barium hexahydroxocuprate(II) (Ba2Cu(OH)6) [P21/c, monoclinic] by r2SCAN+U => hydrogen 1s occupation number per atom 0.3, H 1s-band center vs. VBM (occupied states) -5.52 eV
triclinic cupric tungstate by r²SCAN => largest magnetic moment from the spin density integrated over an atomic sphere 0.68 μ_B; vs lab value: ordered moment = 0.67 μB (triclinic cuproscheelite, for Cu)
titanium dioxide (100) (P42/mnm) grown on monoclinic zirconia(110) by r2SCAN+rVV10 => interfacial work of separation 1.17 J m-2, smallest cross-interface atomic separation 1.84 Å, interfacial dipole energy 1.36 eV
rock-salt calcium monotelluride by vdW-DF2 => volume per atom 34 Å³ per atom; vs lab value: volume = 31.93 Å³/atom (diffraction)
V2MoRh [P4/mmm] by r²SCAN => saturation magnetic polarisation J_s 0.21 T, spin polarization P at the Fermi energy 66 %
RhCu2Al [P4/mmm, tetragonal] by MS-B86bl => E_form -0.5 eV per atom
V3BrCl7 [Cm] by r2SCAN+U+rVV10 => theoretical lowest direct bandgap 0.17 eV
LaCu3Co4O12 [Im-3] by r2SCAN+U => shortest Cu–O distance 1.85 Å, shortest Co–O distance 1.91 Å, shortest La–O distance 2.56 Å
ordered MgIn0.5Ga0.5 [P4/mmm, tetragonal] by r²SCAN => real part of the dielectric function at 633 nm -9.1, Im(ε) at 633 nm 24
IrP2O7 [P-1] by r²SCAN => elastic constant C24 1.5 GPa, elastic constant C25 20.9 GPa, elastic constant C26 -18.5 GPa, elastic constant C34 10.2 GPa, elastic constant C35 -1.2 GPa, elastic constant C36 -31.0 GPa
CsTlCuCl6 [C2, monoclinic] by r2SCAN+U+rVV10 => volume per atom 32 Å³ per atom
Ti3Pd4In2 [C2/m, monoclinic] by r²SCAN (remark: metallic, and in good metals electrons carry most of the heat) => Pugh's ratio B/G 4.63, compressional wave velocity 4.57 km/s, transverse sound velocity 1.87 km/s, mean sound velocity v_m 2.12 km/s, θ_D 248 K, minimal lattice thermal conductivity (k_min) 0.71 W/m-K
laitakarite (Bi4Se3) [R-3m, rhombohedral], holes by r2SCAN + SOC (remark: The undoped crystal's own electrons and holes change the coefficient by 10 μV/K or more up to 10²⁰ per cm³ at 300 K, up to 10²⁰ at 600 K and up to 10²¹ at 900 K, and the second set's often at heavier doping and lower temperature too. Those values, of which some even have their sign reversed, hang on the overlap, and on giving electrons and holes the same relaxation time. r2SCAN can close a real gap. HSE06 gives these bands no gap) => thermopower at 900 K for a doping level of 1e+18 cm⁻³ -74 uV/K, thermopower at 900 K for a doping level of 1e+19 cm⁻³ -73 uV/K, thermopower at 900 K for a doping level of 1e+20 cm⁻³ -57 uV/K, thermopower at 900 K for a doping level of 1e+21 cm⁻³ 40 uV/K
Ag6MgF12 [R-3] by r²SCAN => F_vib(50 K) 36 meV atom⁻¹, F_vib(100 K) 32 meV atom⁻¹, F_vib(200 K) 14 meV atom⁻¹, F_vib(298 K) -15 meV atom⁻¹, F_vib(600 K) -144 meV atom⁻¹, F_vib(1000 K) -374 meV atom⁻¹
Mo12PtGe3 [Pmmm, orthorhombic] by r²SCAN => width of the hyperbolic frequency range 0.00 eV, interband ε_2 averaged over 800–2500 nm 57
CaSc5Pd6 [Cmmm, orthorhombic] by r²SCAN => Ca-3d N(E_F) per eV per Ca atom 0.28, Sc-3d N(E_F) per eV per Sc atom 0.70, Pd-4d N(E_F) per eV per Pd atom 0.17